tetragonal Ba2IrPt3Sb4 (space group P-4m2, no. 115) by r2SCAN -> formation energy -0.79 eV per atom
Tb2MgGe2 (space group P4/mbm) by r2SCAN -> formation energy -0.89 eV per atom
Ba2PdGe (space group P21/m) by PBEsol -> formation energy -0.61 eV per atom
hexagonal Ba2Mg2As2O (space group P6_3/mmc, no. 194) by r2SCAN+rVV10 -> formation energy -1.71 eV per atom
Zr5N6 (space group C2/m) by r2SCAN -> formation energy -1.79 eV per atom
trigonal CeTiSbO6 (space group P312, no. 149) by r2SCAN+U -> formation energy -2.90 eV per atom
monoclinic CuGe2AsTe (space group P2_1/c, no. 14) by r2SCAN+rVV10 -> formation energy -0.02 eV per atom
orthorhombic YGa (space group Cmcm, no. 63) by RPBE -> formation energy -0.66 eV per atom [measured: formation enthalpy -0.74 eV/atom (powder, high-temperature direct synthesis calorimetry)]